Calculated properties

Q: What does DFT (r2SCAN) give for Gd2CoSi2 (space group C2/m)?
A: The bare Drude plasma energy is 2.26 eV, the lowest bare plasma energy over all polarisations is 1.69 eV, the position of the lowest plasmon resonance is 15.52 eV, the fraction of incident sunlight absorbed by an opaque specimen is 52 %, the luminous transmittance T_lum for a 10 nm thin film is 28 % and the spectral width of the indefinite-permittivity range is 0.00 eV.

Task: estimate the DFT (r2SCAN) result for Ca3Ga3TaSi2O14 (space group P321).
Answer: shear elastic modulus 41 GPa and Young's modulus E 110 GPa

Q: What does r2SCAN+rVV10 give for RbTbZnTe3 (space group Cmcm)?
A: The enthalpy of formation is -1.28 eV/atom.

Task: estimate the DFT (r2SCAN) result for trigonal NaCaRhCl6 (space group #163).
Answer: r2SCAN band gap before spin-orbit correction 2.16 eV

Task: estimate the hybrid DFT (HSE06) result for BaV2O2F8 (space group P-1).
Answer: ε∞ 2.61, index of refraction (n) 1.62, optical anisotropy Δn 0.055, sub-gap reflectivity R 0.055 and electronic polarizability αe 14.2 Å³ per formula unit

Q: What does DFT (r2SCAN) give for the tetragonal MgAuZn2 (100) surface (space group #139) (thickness t = 8.1 Å)?
A: The work function Φ is 4.06 eV.

Task: estimate the DFT (r2SCAN) result for hexagonal Ca7H12At2 (space group #174).
Answer: conduction-band effective mass 2.40 m_0

Task: estimate the r2SCAN+U result for orthorhombic CuSc2GaO6 (space group #73).
Answer: mean atomic volume 10.9 Å³ per atom

Task: estimate the r2SCAN+rVV10 result for orthorhombic Ba2LaInS5 (space group #36) (at 300 kelvin).
Answer: κL,a 2.4 W/(m·K), κph ∥ b 0.69 W/(m·K) and lattice thermal conductivity along the c axis 0.97 W/(m·K)

Q: What does PET-OMat-S (machine-learned potential) give for Pb3S2Te (space group C2/m) (C2/m order)?
A: The compression modulus is 46 GPa.

Q: What does DFT (PBEsol) give for tetragonal Cd4SSeTe2 (space group #111) (under +4.5% shear between [001] and [100])?
A: The minimum optical phonon frequency ω_min at the Γ point (imaginary modes negative) is 37.78 cm^-1.

Task: estimate the r2SCAN+rVV10 result for the Y2GeO5(10-1) [C2/c]/SnO2(110) [P42/mnm] interface.
Answer: work per unit area to separate the interface into two free surfaces 1.42 J/m^2, shortest nearest-neighbor distance across the interface 2.06 Å and interface dipole potential -1.28 eV

Q: What does r2SCAN with HSE06 band edges give for a substitutional F impurity at the O site in monoclinic BaBiO3 (space group #12) (8j site at (0.04, 0.26, 0.3), most favorable growth conditions for the defect) (remark: further charges may be stable)?
A: The formation energy ΔEf with the Fermi level at the center of the bandgap is 0.63 eV.

Task: estimate the DFT (r2SCAN) result for orthorhombic AgMg2F5 (space group #63).
Answer: conduction-band effective mass 0.58 m_0

Task: estimate the r2SCAN+rVV10 result for monoclinic Cs3Nb2S11 (space group #14).
Answer: mean atomic volume 29.1 Å³ per atom
Experiment gives Cs3Nb2S11 (P21/c) a volume of 29.50 Å³/atom (diffraction).

Task: estimate the rev-vdW-DF2 result for rhombohedral InSCl (space group #160).
Answer: minimum optical phonon frequency ω_min at the Γ point (imaginary modes negative) 34.12 cm^-1